Experimentally, unstrained SrS (B1, Fm-3m) has a refractive index of 2.107 (at 589 nm). Experimentally, unstrained SrS (rock-salt, Fm-3m) has an electronic permittivity of 4.36.
Task: estimate the GGA-PBEsol result for rock salt strontium sulfide (+4.5% biaxial strain in the (111) plane, other dimensions held).
Answer: lowest optical phonon at the zone centre (negative if imaginary) 147.1 cm⁻¹, mean electronic relative permittivity 4.683, long-wavelength refractive index (mean over directions) 2.164 and birefringence (extraordinary less ordinary index) -0.018

As measured, unstrained Ba2ZrTiO6 (alloy, Pm-3m) has a band gap of 3.3 eV (diffuse reflectance).
Q: What does HSE give for Ba2ZrTiO6 (space group P4/mmm) (+2.4% uniaxial strain along [110], other dimensions held)?
A: The computed band gap is 3.08 eV.

Task: estimate the r²SCAN result for Pd3Pt3Cu2Zn4 (space group P4/mmm).
Answer: bulk modulus 182 GPa

Task: estimate the GGA-PBEsol result for Cu3Au-type AuAg₃ (remark: doubtful).
Answer: density 12.96 g/cm³